r2SCAN predicts that BiCa2Na3O6 in #70 has a hydrostatic pressure coefficient of the energy gap of 39.3 meV/GPa, a calculated band gap volume deformation potential of -3.23 eV, a calculated derivative of the smallest direct gap with respect to ln V of -3.41 eV and a hydrostatic bulk modulus of 82.2 GPa.

When Mg(BH4)2 (P42nm) is measured, the bulk modulus is 28.5 GPa (powder, X-ray diffraction under pressure). r2SCAN predicts that δ-magnesium tetrahydroborate has a hydrostatic pressure coefficient of the energy gap of -79.2 meV/GPa, a calculated band gap volume deformation potential of 2.31 eV, a calculated derivative of the smallest direct gap with respect to ln V of 2.31 eV and a hydrostatic bulk modulus of 29.2 GPa.

r2SCAN+U gives V3IrO9 in #15 a hydrostatic pressure coefficient of the energy gap of -54.4 meV/GPa, a calculated band gap volume deformation potential of 2.45 eV, a calculated derivative of the smallest direct gap with respect to ln V of 2.03 eV and a hydrostatic bulk modulus of 45.1 GPa.

r2SCAN+U gives Co3Mg2O8 in #2 a hydrostatic pressure coefficient of the energy gap of -2.3 meV/GPa, a calculated band gap volume deformation potential of 0.39 eV, a calculated derivative of the smallest direct gap with respect to ln V of 0.93 eV, a d ln M/d ln V of 0.73 and a hydrostatic bulk modulus of 168 GPa.

r2SCAN gives Sb2O9S2 in #92 a hydrostatic pressure coefficient of the energy gap of -11.6 meV/GPa, a calculated band gap volume deformation potential of 0.20 eV, a calculated derivative of the smallest direct gap with respect to ln V of -0.72 eV and a hydrostatic bulk modulus of 17.0 GPa.

r2SCAN predicts that PdBiSbO6 in #149 has a hydrostatic pressure coefficient of the energy gap of -20.9 meV/GPa, a calculated band gap volume deformation potential of 3.04 eV and a hydrostatic bulk modulus of 145 GPa.

r2SCAN predicts that orthorhombic perovskite TcSrO3 in #62 has a hydrostatic pressure coefficient of the energy gap of 4.2 meV/GPa, a calculated band gap volume deformation potential of -0.78 eV, a calculated derivative of the smallest direct gap with respect to ln V of -0.70 eV, a d ln M/d ln V of 0.50 and a hydrostatic bulk modulus of 188 GPa.

r2SCAN predicts that Mg2(SeO3)F2 in Pnma has a hydrostatic pressure coefficient of the energy gap of 12.3 meV/GPa, a calculated band gap volume deformation potential of -0.94 eV, a calculated derivative of the smallest direct gap with respect to ln V of -0.97 eV and a hydrostatic bulk modulus of 76.6 GPa.

r2SCAN+rVV10 gives CrSiS3 in #148 a hydrostatic pressure coefficient of the energy gap of 7.4 meV/GPa, a calculated band gap volume deformation potential of -0.24 eV, a calculated derivative of the smallest direct gap with respect to ln V of -0.11 eV, a d ln M/d ln V of 0.16 and a hydrostatic bulk modulus of 32.0 GPa.

r2SCAN gives Ir2K3H9 in #194 a hydrostatic pressure coefficient of the energy gap of 18.5 meV/GPa, a calculated band gap volume deformation potential of -0.39 eV, a calculated derivative of the smallest direct gap with respect to ln V of -0.40 eV and a hydrostatic bulk modulus of 21.3 GPa.

r2SCAN+rVV10 predicts that ZrOSCl6 in #14 has a hydrostatic pressure coefficient of the energy gap of -112 meV/GPa, a calculated band gap volume deformation potential of 0.92 eV, a calculated derivative of the smallest direct gap with respect to ln V of 0.80 eV and a hydrostatic bulk modulus of 8.2 GPa.

r2SCAN gives Na3Sr(CO3)(PO4) in P21 a hydrostatic pressure coefficient of the energy gap of 91.2 meV/GPa, a calculated band gap volume deformation potential of -5.11 eV, a calculated derivative of the smallest direct gap with respect to ln V of -5.09 eV and a hydrostatic bulk modulus of 56.0 GPa.